Formula  Symmetry  Case  Method  Remark  Result  experimental value
monoclinic Sr2TiO(PO4)2  Cc, monoclinic  -  r2SCAN  -  conduction-band density-of-states effective mass 5.6 m₀; Nc at 300 K 3.4e+20 per cm³; energy separation between the two lowest conduction bands 0.03 eV; hole effective mass 5.8 m₀; m*_DOS,h 6.3 m₀; VB effective density of states at 300 K 3.9e+20 per cm³  -
delafossite AgScO2  R-3m, rhombohedral  Sc_Ag center  HSE06  -  ε(+/2+) − Ev 1.86 eV; Ec − ε(+/2+) 1.65 eV; ε(0/+) − Ev 2.45 eV; Ec − ε(0/+) 1.06 eV  -
triclinic La2Si2O7 (lanthanum disilicate)  P1, triclinic  Fe_La center, 1a (0.06, 0.53, 0.48)  HSE06  -  ε(0/+) − Ev 0.77 eV; Ec − ε(0/+) 5.39 eV; ε(-/0) − Ev 2.33 eV; Ec − ε(-/0) 3.83 eV; ε(2-/-) − Ev 5.56 eV; Ec − ε(2-/-) 0.61 eV  -
CaBi2HfO6  R3  holes  HSE06 + spin-orbit coupling  The holes are so heavy that they may hop rather than move in bands, which the calculation assumes  thermopower at 900 K for a doping level of 1e+18 cm⁻³ 838 uV/K; thermopower at 900 K for a doping level of 1e+19 cm⁻³ 640 uV/K; thermopower at 900 K for a doping level of 1e+20 cm⁻³ 441 uV/K; thermopower at 900 K for a doping level of 1e+21 cm⁻³ 243 uV/K  -
monoclinic RuAsTe  P2_1/c, monoclinic  V_Te^{0} center, tellurium chemical potential at its upper limit  r²SCAN+rVV10  -  E_f 3.98 eV  -
U2PtC2  I4/mmm  -  r2SCAN  -  DOS(EF) (with SOC) 0.87 per eV per atom  -
BaZnSb2  I4/mmm  -  HSE06  -  calculated band-gap energy 0.00 eV  -
BeAlSiO4(OH)  P21/c  -  HSE06+D3  -  isotropic shear modulus 102 GPa; E_iso 253 GPa; ν (polycrystalline) 0.237; C11 302 GPa; C12 88.6 GPa; C13 106 GPa  -
LiCu3TiS4  P-43m  -  r2SCAN  -  electronic band gap at the r2SCAN level without SOC 1.72 eV  band gap 2.23 eV (powder, diffuse reflectance)
monoclinic Ba6Ga3O (barium gallium oxide)  P2_1, monoclinic  -  r2SCAN  -  orbital-resolved DOS at EF for Ba 5d (eV⁻¹ per Ba atom) 0.28; orbital-resolved DOS at EF for Ga 4s (eV⁻¹ per Ga atom) 0.010; orbital-resolved DOS at EF for Ga 4p (eV⁻¹ per Ga atom) 0.32; orbital-resolved DOS at EF for O 2p (eV⁻¹ per O atom) 0.025  -
tetragonal Ca2Pd4GaGe3 (calcium palladium gallium germanide)  P-4m2, tetragonal  -  r2SCAN  -  number of electrons in occupied 4s states per Ge atom 1.5; band center ε_4s − EF of occupied Ge states -8.90 eV; number of electrons in occupied 4p states per Ge atom 3.1; band center ε_4p − EF of occupied Ge states -3.20 eV  -
GdMgZn2N16H32Cl8  C2/m  -  r²SCAN+rVV10  -  cell volume per atom 9.8 Å^3/atom  -
Ni3P(110) [I-4]/MgPSe3(0001) [R-3] stack  -  -  r²SCAN+rVV10  this method failed a lab check: work of separation  interface separation energy 0.688 J/m²  -
triclinic LiAgH2F8  P-1, triclinic  -  r²SCAN+rVV10  -  electric field gradient (EFG) Vzz at hydrogen nuclei 4.06 ×10²¹ V/m²; H-site field-gradient asymmetry parameter 0.02; magnitude of the H quadrupole coupling constant 0.281 MHz; maximum hydrogen nuclear quadrupole resonance (NQR) frequency 0.212 MHz  -
trigonal YbTiSbO6  P312, trigonal  -  r2SCAN  -  electric field gradient (EFG) Vzz at titanium nuclei 1.87 ×10²¹ V/m²; Ti-site field-gradient asymmetry parameter 0.00; magnitude of the Ti quadrupole coupling constant 11.1 MHz; maximum titanium nuclear quadrupole resonance (NQR) frequency 2.39 MHz; electric field gradient (EFG) Vzz at antimony nuclei 2.87 ×10²¹ V/m²; Sb-site field-gradient asymmetry parameter 0.00  -
SmPaSe4  C2/m  -  r²SCAN+rVV10  -  in-plane me* 3.5 m₀; conduction-band density-of-states effective mass 9.2 m₀; Nc at 300 K 7e+20 per cm³; energy separation between the two lowest conduction bands 0.00 eV; hole effective mass 0.61 m₀; in-plane mh* 0.54 m₀  -